Computed values

compound & space group & measured & functional & atomic volume [A^3/atom] \\
\hline
hcp yttrium & P6_3/mmc & volume 33.18 Å³/atom (diffraction) & PBEsol & 31.3 \\
SrBi2S4 & R-3m & - & r2SCAN+rVV10 & 26.5 \\